With DFT-r2SCAN, we obtain for Ag₂MgGeS₄ (Pmn2₁, orthorhombic) (at 300 K) a lattice thermal conductivity κL of an individual 100 nm crystallite along the a axis of 1.1 W/m-K, a lattice thermal conductivity κL of an individual 100 nm crystallite along the b axis of 0.51 W/m-K and a single-grain lattice thermal conductivity κl (c axis, 100 nm grain) of 0.68 W/m-K.

Calculations on half-Heusler ZrPtSn (at 300 K) with DFT-r2SCAN yield a lattice thermal conductivity κL of 17 W/m-K, an isotopically pure lattice thermal conductivity of 17 W/m-K, a lattice thermal conductivity at a crystallite size of 100 nm of 9.4 W/m-K, a lattice thermal diffusivity αL of 9.0 mm²/s, a CV/V of 1.83 MJ/(m³ K) and a heat-capacity-weighted anharmonic linewidth (% of frequency) of 0.35.

With r²SCAN+rVV10, we obtain for AgUSe₃ (R3̄, rhombohedral) an electron effective mass in the ab plane of 10 m_0 and an effective mass of electrons along the crystallographic c axis of 6.2 m_0.

With r²SCAN+rVV10 shifted to the HSE06 gap, we obtain for CmPoBr (P4/nmm) a no(589 nm) of 3.94 and a c-axis refractive index at 589 nm of 3.56.

Calculations on Ti₄Co₈Ga₃Ge (R3̄m, rhombohedral) with DFT-r2SCAN yield a D(EF) of 0.32 per eV per atom.

Calculations on BaCaMnS₃ (Cmcm, orthorhombic) with r²SCAN+rVV10 (remark: elastically unstable) yield a single-crystal elastic constant C44 of -3.1 GPa, a single-crystal elastic constant C55 of 33.6 GPa and a single-crystal elastic constant C66 of 39.2 GPa.

Calculations on AgBr₃ (R3̄m, rhombohedral) with r²SCAN+rVV10 shifted to the HSE06 gap yield a no(589 nm) of 2.04 and a c-axis refractive index at 589 nm of 4.62.

Calculations on AgHgCdSiS4 (I-4) with BLYP yield an E_form of -0.40 eV per atom.

With r²SCAN+rVV10 shifted to the HSE06 gap, we obtain for KPb₂NpCl₈ (P2/m, monoclinic) a refractive index at 589 nm at 19° to the c axis of 1.84, a b-axis refractive index at 589 nm of 1.90 and a principal refractive index at 589 nm (19° from a) of 1.92.

Calculations on YPO₄ (P2₁/c, monoclinic) with DFT-r2SCAN yield an E_form of -3.27 eV per atom.

Calculations on the (001) surface of MnInAlSe4 (I-4) (ending in half a plane of Al over 2 Se) with r²SCAN+rVV10 yield an energy of occupied surface states above the valence band maximum of 1.29 eV and a directionally averaged tensile surface stress of -0.1 N/m.

With DFT-r2SCAN, we obtain for Tl2PdF6 (P-3m1) an energy above the convex hull of 15 meV atom⁻¹, a cohesive energy Ec of 3.32 eV per atom, a crystal density of 7.30 g/cm^3 and a ΔHf (incl. SOC) of -1.770 eV per atom.

Calculations on oxygen-site nitrogen in AgAsTeO₆ (P3̄1c, trigonal) with r²SCAN with HSE06 band edges yield a 0–0 transition energy for hole capture starting from charge state -1 of 1.31 eV, a lattice reorganization energy λ (h⁺ capture, initial q = -1) of 0.30 eV, an average vibrational quantum for hole capture by a center of charge -1 of 39 meV, a S (Huang–Rhys, lower bound) for h⁺ capture at q = -1 of 7.7, a classical energy barrier for hole capture by multiphonon emission at charge -1 of 0.83 eV and a PL peak position for radiative hole capture by the -1 charge state of 1.00 eV.

With r²SCAN shifted to the HSE06 gap with spin–orbit coupling, we obtain for In₂PoSe₂ (I4₁md, tetragonal) a calculated energy difference ΔE (absorption onset minus band gap) of 0.08 eV, a direct-transition absorption onset at α = 10 × 10⁴ cm⁻¹ of 2.41 eV, a direct absorption coefficient at 589 nm of 4.3 per μm and a theoretical maximum power conversion efficiency of a 0.5 μm thick solar cell from direct absorption of 28.8 %.

In the lab, PbFe12O19 (P63/mmc) shows a = 5.877, c = 23 Å (magnetoplumbite). Calculations on lead hexaferrite (PbFe₁₂O₁₉) with r²SCAN+rVV10 yield a lattice parameter a of 5.850 Å and a c-axis lattice parameter of 22.899 Å.

When ScTe (P63/mmc) is measured, the volume is 24.71 Å³/atom (293 K, diffraction). Calculations on ScTe (P6₃/mmc, hexagonal) with mBEEF yield a V/N of 25.5 Å³ per atom.

Calculations on free carriers (electrons) in C₃H₄KN₇O (P2₁, monoclinic) with r²SCAN with spin–orbit coupling (remark: The electrons are so heavy that they may hop rather than move in bands, which the calculation assumes) yield a maximum power factor divided by relaxation time at 600 K of 6.4 ×10¹⁰ W/(m K² s) and a maximum power factor divided by relaxation time at 900 K of 5.6 ×10¹⁰ W/(m K² s).

Calculations on TaRuPd₂ (I4/mmm, tetragonal) with DFT-r2SCAN yield a modulus of elasticity in shear of 108 GPa and a modulus of elasticity in tension of 283 GPa.

Calculations on Pd₅Ag₃ (Cmmm, orthorhombic) (+1.6% uniaxial strain along [010], other dimensions held) with PET-OMAD-S (machine-learned potential) yield a lowest zone-center optical phonon frequency (negative if imaginary) of 89.60 1/cm.

With r²SCAN+rVV10, we obtain for RbAgMgS₂ (Cmme, orthorhombic) an EFG tensor eigenvalue Vzz for Rb of -0.35 ×10²¹ V/m², an EFG asymmetry parameter η at the Rb site of 0.66, an abs(CQ) for Rb of 1.12 MHz, a highest NQR transition frequency for Rb of 0.597 MHz, an EFG tensor eigenvalue Vzz for Ag of -23.2 ×10²¹ V/m² and an EFG asymmetry parameter η at the Ag site of 0.38.

Calculations on SrMg₈Zn₄ (I4/mmm, tetragonal) with DFT-r2SCAN yield a Sr 4d partial density of states at the Fermi level per eV per Sr atom of 1.01 and a Zn 3d partial density of states at the Fermi level per eV per Zn atom of 0.005.

Calculations on KCu2VS4 (Ama2) with DFT-HSE06 yield a calculated band gap of 2.11 eV.

In experiments on BeO (P63mc), the zone-centre LO phonon is 1095 cm⁻¹ (wurtzite (bromellite), A1). Calculations on wurtzite BeO (P6₃mc, hexagonal) with DFT-PBE (remark: the highest of several in any direction) yield an ωLO(Γ) of 1066 1/cm.

With r²SCAN shifted to the HSE06 gap, we obtain for BaCa₄Cu₂N₄ (P4/ncc, tetragonal) a calculated energy difference ΔE (absorption onset minus band gap) of 0.36 eV, a direct-transition absorption onset at α = 10 × 10⁴ cm⁻¹ of 2.42 eV, a direct absorption coefficient at 589 nm of 3.8 per μm and a theoretical maximum power conversion efficiency of a 0.5 μm thick solar cell from direct absorption of 23.4 %.